Computed values

NaHg2AlBr6 [P1] was studied in r2SCAN+rVV10, where its net spin moment equals 0.00 μ_B/atom.
Pa2Ti [R-3m] was studied in optB86b-vdW, where its density equals 12.84 g/cm3 and its total DOS at the Fermi energy equals 2.06 per eV per atom.
Within r2SCAN+U, MnFeO(PO4) [C2/c] is found to have a transport spin polarization for the optimal current direction of 0.0 %, a maximal altermagnetic spin-splitting energy of 0.00 eV, a mean altermagnetic band splitting of 0.000 eV and an E(lowest non-altermagnetic order) − E(lowest altermagnetic order) of -4.9 meV per magnetic atom.
Within GGA-PBE, the (11-20) face of ZrMoP [P-62m] is found to have an E_surf of 2.36 J/m2.
Lu3InO6 [R3] was studied in r2SCAN+U, where its V/N equals 13.4 Å³ per atom.
Within SCAN, alpha-GeTe (under 4 GPa) is found to have a V/N of 24.5 Å³ per atom. As measured, GeTe (Fm-3m) at ambient pressure has a volume of 27.27 Å³/atom (diffraction).
MgB2C2 [Cmce] was studied in HSE, where its enthalpy of formation equals -0.18 eV/atom.
Fe4Ta2O9 [C2] was studied in r2SCAN+U, where its enthalpy of formation equals -2.29 eV/atom.
Lu2Ni2Pb [Cmmm] was studied in r2SCAN+rVV10, where its transport spin polarization (negative if minority spins dominate) equals 0.0 %, its vF (rms) equals 5.61 10⁵ m/s, its lowest plasma frequency ωp along any direction equals 2.87 eV, its ρ0λ equals 12.8 10⁻¹⁶ Ω m², its ρ0λ along the optimal transport axis equals 10.1 10⁻¹⁶ Ω m² and its resistivity–mean free path product along the least favorable axis equals 27.2 10⁻¹⁶ Ω m².
NiF3 [R-3] (transition: Curie) was studied in r2SCAN linear response, where its Weiss temperature from linear-response exchange parameters equals 83 K and its linear-response magnon bandwidth W equals 35 meV.
K4SrU3O12 [Im-3m] was studied in r²SCAN, where its density equals 5.80 g/cm3, its formation energy with respect to competing phases equals -9 meV atom⁻¹ and its atomisation energy per atom equals 5.82 eV/atom.
Within r²SCAN, SrIrIn5 [P4/mmm] is found to have a density of 8.28 g/cm3, a formation energy with respect to competing phases of 28 meV atom⁻¹, an atomisation energy per atom of 3.39 eV/atom and a total DOS at the Fermi energy of 0.30 per eV per atom.
Within r2SCAN+D4, HP2O2F3 [P1] is found to have a net spin moment of 0.00 μ_B/atom.
Within GGA-PBE, Ti2AlN [P63/mmc] (under 5 GPa) is found to have a V/N of 12.9 Å³ per atom.
Within r²SCAN, ZrSiC2 [P3m1] is found to have a V/N of 13.4 Å³ per atom.
Within GGA-PBE, Cu3Au-type Pt3In is found to have an enthalpy of formation of -0.34 eV/atom.
Within r2SCAN, from the optical spectrum, PtBeSi [F-43m] is found to have a plasma frequency ωp of the free electrons of 8.64 eV.
Within r²SCAN, LiCoNbSe4 [P3m1] is found to have an enthalpy of formation of -0.82 eV/atom.
Within r2SCAN+rVV10, KSbP2S6 [P212121] (remark: without LO-TO splitting) is found to have a maximum zone-center phonon frequency (no LO-TO splitting) of 668 1/cm.
Cd13Sb10 [P1] was studied in r2SCAN+rVV10, where its net spin moment equals 0.00 μ_B/atom.
Within PBEsol+D3, ordered Cs0.25K0.75I [Pm-3m] is found to have a reciprocal of the direction-averaged inverse hole effective mass of 0.918 m₀.
K2SnF6 [P31c] was studied in r2SCAN, harmonic, where its r2SCAN wavenumber of the lowest Γ-point optical phonon (negative when imaginary) equals 42 1/cm, its largest vibrational wavenumber at the Brillouin-zone centre (r2SCAN, LO shift omitted) equals 578 1/cm, its lowest r2SCAN vibrational frequency among modes that double the unit cell (negative for an imaginary mode) equals 27 1/cm, its r2SCAN most negative phonon frequency (0 if no imaginary modes) equals 0 1/cm, its ω_max (r2SCAN) equals 592 1/cm and its average phonon frequency ⟨ω⟩ calculated with r2SCAN equals 234 1/cm.
Sr3WN4 [P-421c] was studied in HSE, where its computed VBM–CBM gap equals 3.22 eV.
blue gold (AuIn2) ((111) in-plane biaxial strain of +3%) was studied in r²SCAN, where its intrinsic resistivity at 300 K equals 9.6 uOhm cm. Measurements on unstrained AuIn2 (Fm-3m) find a resistivity of 6.3 μΩ cm (273 K).